{"formula": "BaIrAuGa2", "sg": "P4/mmm", "xc": "r²SCAN", "resistivity times mean free path along worst axis [×10⁻¹⁶ Ω m²]": 52.9}
{"formula": "Ti₇Pb₁₆GeO₃₂", "sg": "Cm", "xc": "r²SCANh", "net magnetic moment [μB per atom]": 0.00}
{"formula": "Ni₅CaAs₂", "sg": "Immm", "xc": "r²SCAN", "magnetisation [T]": 0.094, "spin polarisation at Fermi level [%]": -11}
{"formula": "PbCdYb", "sg": "P6̄2m", "xc": "r²SCAN", "plasma energy (a) [eV]": 1.6, "plasma energy (c) [eV]": 2.0}
{"formula": "InPdBa₂O₆", "sg": "Fm3̄m", "xc": "r²SCAN", "absorption of a small sphere in water (400 to 700 nm) [μm²/μm³]": 13, "absorption of a small sphere in water (700 to 1350 nm) [μm²/μm³]": 3.0}
{"formula": "ZrTaOs2", "sg": "Fm-3m", "case": "(110) surface", "xc": "r²SCAN+rVV10", "work function [eV]": 4.49}
{"formula": "Ba₂SeF₂", "sg": "I4/mmm", "xc": "r²SCAN+rVV10", "hole mass (in the ab plane) [m_e]": 0.79}
{"formula": "RuTm₂B₆", "sg": "Pbam", "xc": "r²SCAN", "states at the Fermi level per eV per atom of its element (Tm 5d)": 0.19, "states at the Fermi level per eV per atom of its element (Ru 4d)": 0.15, "states at the Fermi level per eV per atom of its element (B 2p)": 0.034}
{"formula": "Zn₂Au₁₀La", "sg": "Fmmm", "xc": "r²SCAN", "states at the Fermi level [per eV per atom]": 0.28}
{"formula": "Al₂CuIr₂MnV₂", "sg": "P4̄m2", "xc": "r²SCAN", "net magnetic moment [μB per atom]": 0.00}
{"formula": "Fe₂ScO₅B", "sg": "Pbam", "xc": "r²SCAN+U", "electron mass (along b) [m_e]": 2.3, "electron mass (along c) [m_e]": 2.6, "electron mass (along a) [m_e]": 3.2}
{"formula": "Zr₂La₂O₅S₂", "sg": "I4/mmm", "xc": "r²SCAN", "distance to the next valence band [eV]": 0.00}
{"formula": "Nb₂Ta₉", "sg": "C2/m", "xc": "r²SCAN", "elastic constant (C44) [GPa]": 63.1, "elastic constant (C55) [GPa]": 58.7, "elastic constant (C66) [GPa]": 56.8, "elastic constant (C15) [GPa]": -1.0, "elastic constant (C25) [GPa]": -3.5, "elastic constant (C35) [GPa]": 5.1}
{"formula": "Mg2CdTe3", "sg": "Cc", "case": "Mg on Cd's site, in the growth that favours it most", "xc": "r²SCAN+rVV10 with HSE06 band edges", "formation energy with Fermi level in mid gap [eV]": 0.00}
{"formula": "In₁₂NiSc₄", "sg": "Im3̄m", "xc": "r²SCAN", "permittivity at 633 nm (ε1)": -7.5, "permittivity at 633 nm (ε2)": 28}
{"formula": "Al₃LiCs₂F₁₂", "sg": "R3̄m", "case": "V(F), site multiplicity 18, Wyckoff letter h, frac. coords 0.14 0.86 0.93", "xc": "r²SCAN with HSE06 band edges", "emission width at 300 K (hole capture at charge 0) [eV]": 0.97}
{"formula": "Ga₈Ni₃Zr₃", "sg": "C2/m", "xc": "r²SCAN", "colour CIELAB (L*)": 78, "colour CIELAB (a*)": -1, "colour CIELAB (b*)": 1, "colour CIELAB (C*)": 1}
{"formula": "InZn₂Y₈", "sg": "C2/m", "xc": "GGA-PBEsol", "formation energy [eV per atom]": -0.23}
{"formula": "Ge₂Sn₄SiC", "sg": "Amm2", "xc": "HSE", "lowest optical phonon at the zone centre (negative if imaginary) [cm⁻¹]": 46.63}
{"formula": "Hg3S2Te", "sg": "R3m", "xc": "PET-OMAD-S (machine-learned potential)", "formation energy [eV per atom]": -0.14}
{"formula": "AlPd₆Ba₂As", "sg": "R3̄m", "xc": "r²SCAN", "quadrupole coupling size (Al) [MHz]": 20.0, "highest NQR line (Al) [MHz]": 5.99, "field gradient Vzz (As) [×10²¹ V/m²]": 2.51, "field gradient's asymmetry (As)": 0.00, "quadrupole coupling size (As) [MHz]": 18.9, "highest NQR line (As) [MHz]": 9.44}
{"formula": "β-BeI₂", "xc": "r²SCANh", "volume [Å³ per atom]": 35.6, "experiment": "volume = 33.01 Å³/atom (diffraction)"}
{"formula": "TlHg₄Pd₃Na", "sg": "P6/mmm", "xc": "r²SCAN", "highest vibration at Γ, without the longitudinal shift [cm⁻¹]": 211, "lowest optical vibration [cm⁻¹]": 36, "frequency of Na in step with its own copies [cm⁻¹]": 76}
{"formula": "Cu₄NaS₄", "sg": "P3̄m1", "xc": "r²SCAN", "colour CIELAB (L*)": 50, "colour CIELAB (a*)": -5, "colour CIELAB (b*)": -12, "colour CIELAB (C*)": 13}
{"formula": "β-AlIn₀.₂₅Ga₀.₇₅O₃/β-Ga₂O₃ on β-Al₀.₂₅Ga₁.₇₅O₃(2̄01)", "xc": "a dielectric-dependent hybrid+SOC", "electron barrier from the first layer into the second [eV]": -0.640, "calculated first layer's gap [eV]": 5.776, "calculated second layer's gap [eV]": 5.118}
{"formula": "Zn₂Pd₃Ba₃", "sg": "Cmcm", "xc": "r²SCAN", "states at the Fermi level per eV per atom of its element (Ba 5d)": 0.56, "states at the Fermi level per eV per atom of its element (Pd 4d)": 0.099, "states at the Fermi level per eV per atom of its element (Zn 3d)": 0.005}
{"formula": "vysotskite (PdS)", "sg": "P4₂/m", "case": "Hf(Pd) (site 3 of 3), 1 in every 16 substituted", "xc": "rev-vdW-DF2", "calculated gap between filled and empty levels [eV]": 0.000}
{"formula": "ScBiO₄(100) surface", "sg": "Cmmm", "case": "O-terminated, with BiScO₂ beneath", "xc": "r²SCAN", "tensile surface stress averaged over directions [N/m]": -0.3}
{"formula": "OsLi₃Cl₈", "sg": "C222", "xc": "r²SCAN", "electron mass (along a) [m_e]": 2.6, "electron mass (along b) [m_e]": 16}
{"formula": "NZP-type RbZr₂P₃O₁₂", "case": "C(O), Wyckoff site 36f, x = 0.05, y = 0.21, z = 0.2, optimal growth conditions for forming this defect", "xc": "r²SCAN with HSE06 band edges", "remark": "further charges may be stable", "formation energy with Fermi level at valence band top (charge -2) [eV]": 13.15}
{"formula": "Ag₂NaPd₃O₆", "sg": "P2/m", "xc": "SevenNet-0 (machine-learned potential)", "lowest optical phonon at the zone centre (negative if imaginary) [cm⁻¹]": 65.70}
{"formula": "Ga₄RuSc₅", "sg": "P4/mmm", "xc": "r²SCAN", "states at the Fermi level [per eV per atom]": 0.39}